Simulation summary

Crystal	Space group	Case	Theory	Poisson's ratio (Hill)	Longitudinal acoustic velocity (polycrystalline average) [km/s]	Isotropic aggregate V$_S$ [km/s]	θ$_D$^el [K]	experiment
C15 W$_2$Hf	Fd$\bar{3}$m, #227	-	PBEsol	0.315	4.672	2.427	309.2	-
MgPt$_3$	Cmmm, #65	-	PBEsol	0.321	4.439	2.282	308.2	-
pyrite-type silicon dioxide	-	-	vdW-DF3-opt1	0.217	11.81	7.099	1199	SiO2 (P3221): Poisson's ratio 0.084 (single crystal, Hill average of measured single-crystal constants); SiO2 (amorphous): transverse speed of sound 3.76 km/s; SiO2 (amorphous, fused quartz): longitudinal speed of sound 5.96 km/s; SiO2 (phase not stated): Debye temperature 586 K (single crystal)
zinc-blende MgSe	F-43m	at 1.5 GPa	r2SCAN	0.359	4.865	2.282	260.0	-